Simulation summary

r2SCAN gives TcTi₃Zr₅ in R3, No. 146 an atomic volume of 20.1 Å³ per atom.
r2SCAN gives In₃MgBa₃ in C2/m, No. 12 an atomic volume of 38.1 Å³ per atom.
Experimentally, Al2O3 (R-3c) has a volume of 8.49 Å³/atom (diffraction). r2SCAN predicts that Rh2O3(II)-type Al₂O₃ has an atomic volume of 8.3 Å³ per atom.
r2SCAN+rVV10 gives CuRb₅As₂ in P6₃/mmc, No. 194 an atomic volume of 36.6 Å³ per atom.
r2SCAN predicts that In₃Pd₂La₃ in P6̄2m, No. 189 has an atomic volume of 26.6 Å³ per atom.
PET-OMAD-S (machine-learned potential) gives GaAlB3N5 in R3m (at 5 GPa) an atomic volume of 7.7 Å³ per atom.
r2SCAN gives Mg16Al13 in I-43m an atomic volume of 19.6 Å³ per atom.
In experiments on Pt3Cr (Pm-3m), the volume is 14.52 Å³/atom (diffraction). r2SCANh gives L12 Pt₃Cr an atomic volume of 14.8 Å³ per atom.
In the lab, Cu3SbSe4 (I-42m) shows a volume of 22.59 Å³/atom (diffraction). vdW-DF2 predicts that Cu3SbSe4 in I-42m has an atomic volume of 26.0 Å³ per atom.
Experiment gives C10H18N8NiO2 (P-1) a volume of 8.68 Å³/atom (100 K, diffraction). r2SCAN+rVV10 predicts that C₁₀H₁₈N₈NiO₂ in P1̄, No. 2 has an atomic volume of 8.3 Å³ per atom.
r2SCAN predicts that IrFeHfSc in F4̄3m, No. 216 has an atomic volume of 16.2 Å³ per atom.
Experiment gives unstrained SrTiO3 (Pm-3m) a volume of 11.91 Å³/atom (diffraction). PBEsol predicts that SrTiO3 in I4/m (-1% biaxial strain in the (001) plane) has an atomic volume of 13.7 Å³ per atom.
r2SCAN gives a random alloy of Ni3Si0.25Sn0.75 in Pm-3m an atomic volume of 12.0 Å³ per atom.
GFN1-xTB (tight binding) gives Al₆As₅Sb in P3m1, No. 156 (-3% (0001) biaxial strain) an atomic volume of 21.4 Å³ per atom.
TM gives PtScAs in F4̄3m, No. 216 an atomic volume of 19.0 Å³ per atom.
PBEsol gives Mg₂Ge₂AsP₃ in C2, No. 5 an atomic volume of 22.6 Å³ per atom.
r2SCAN gives Ga₃FeMn₂ in Cmce, No. 64 an atomic volume of 13.7 Å³ per atom.
r2SCAN+rVV10 predicts that InPbTlBr₆ in P3̄1c, No. 163 has an atomic volume of 35.8 Å³ per atom.
r2SCAN gives B8 BaO an atomic volume of 20.5 Å³ per atom.
r2SCAN+U gives Mn₄Sr₇O₁₅ in P2₁/c, No. 14 an atomic volume of 13.1 Å³ per atom.
r2SCAN gives Ni₄Mn in Cmmm, No. 65 an atomic volume of 11.1 Å³ per atom.
r2SCAN gives ordered Ge₀.₅Si₀.₅As in Cm, No. 8 an atomic volume of 41.9 Å³ per atom.
r2SCAN gives Sc2Mn3Co in C2/m an atomic volume of 15.5 Å³ per atom.
r2SCAN gives BaLa5In2 in P4/mmm an atomic volume of 34.4 Å³ per atom.